Computed values

Formula; Space group; System; Method; Calculated energy band gap [eV]; experiment
PF₃; Ama2; biaxially strained by +0.75% in the (100) plane; GW (G0W0@r²SCAN); 10.3; -
GdCd₄O(BO₃)₃; Cm; r2SCAN-optimized structure; PBE0; 4.4; -
NaLiTa₂O₆; R3; superlattice period 2 + 2; GW (G0W0@PBE); 5.0; -
3R-MoSe₂; -; uniaxially strained by -2% along [0001]; HSE12; 1.5; MoSe2 (R3m): optical gap = 1.54 eV (nanostructure, 1 layer, photoluminescence)
SrGa2S4; Fddd; -; HSE; 4.0; band gap = 4.4 eV (orthorhombic)
MgHf2C; R-3m; -; HSEsol; 0.0; -
FrRbH₂; P4/mmm; -; HSE; 2.8; -
CuInₓGa₁₋ₓSe₂ (x = 0.125); I-42d; randomly mixed alloy; HSE; 1.3; -
Tl₃GaS₄; I422; -; GGA-PBEsol; 0.0; -
V₂Mn; Cmcm; -; r²SCAN; 0.0; -
neptunocene (C₁₆H₁₆Np); -; -; HSE; 2.5; -
pyrite-type SiN₂; -; biaxially strained by +1.2% in the (001) plane; HSE; 6.6; -
CrV₂Se₄S₂; P3m1; -; HSE; 0.0; -
Mo₂Sn₃S₆Se₄; P3m1; using the V₂Sn₃S₆Se₄ cell parameters; HSE; 0.0; -
CdHg3Te4; R3m; -; revM06; 1.4; -
Sb₂BiPTe₂Se₄; Cm; -; GW (G0W0@r²SCAN); 0.7; -
CsCuHfTeSe₂; P2₁/m; -; r²SCAN+rVV10; 0.6; -
AgBi2NbO6; P21/c; -; r²SCAN; 2.2; -
BaBe₂(BO₃)F₃; P6₃; -; HSE; 8.2; -
Ti₃Rh₂Cu₂Al; Pmm2; biaxially strained by +2.4% in the (001) plane; DFT-LDA; 0.0; -
PbSrPBr; R3m; uniaxially strained by +0.5% along [1-100]; mBEEF; 1.8; -
Ba₄Zr₃TiO₁₂; Im-3m; -; HSE; 4.2; -
Mg2SbN; P63/mmc; -; r²SCAN; 0.0; -
LiCuNpO₄; Imma; -; r²SCAN+U; 0.0; -